Volume, by material and method

C14H14CoN2O8 (P-1). Calculations give 8.72 Å³/atom with r2SCAN+rVV10. In the lab it is 9.29 Å³/atom (293 K, diffraction).

jacobsite (MnFe2O4). Calculations give 11 Å³/atom with HSE, 10.8 Å³/atom with r2SCAN+D4, 11.09 Å³/atom with r2SCAN+U, 11 Å³/atom with PBE0, 10.26 Å³/atom with GGA-PBEsol, 10.77 Å³/atom with GGA-PBE, 10.41 Å³/atom with vdW-DF-cx and 11.35 Å³/atom with vdW-DF2. In the lab it is 10.96 Å³/atom (diffraction).

Ti3Rh5 (Pbam). Calculations give 14.62 Å³/atom with MACE-MPA-0 (machine-learned potential), 14.35 Å³/atom with r²SCAN and 14.62 Å³/atom with GGA-PBE. Experiment gives 14.24 Å³/atom (diffraction).

fluorite-type PtAl2 (Fm-3m). Calculations give 17.62 Å³/atom with MEAM (force field), 17.33 Å³/atom with rev-vdW-DF2, 17.14 Å³/atom with HSE, 17.82 Å³/atom with revPBE, 16.95 Å³/atom with TM, 17.63 Å³/atom with BEEF-vdW, 17.52 Å³/atom with GGA-PBE and 17.08 Å³/atom with GGA-PBEsol. Measurements give 17.20 Å³/atom (diffraction).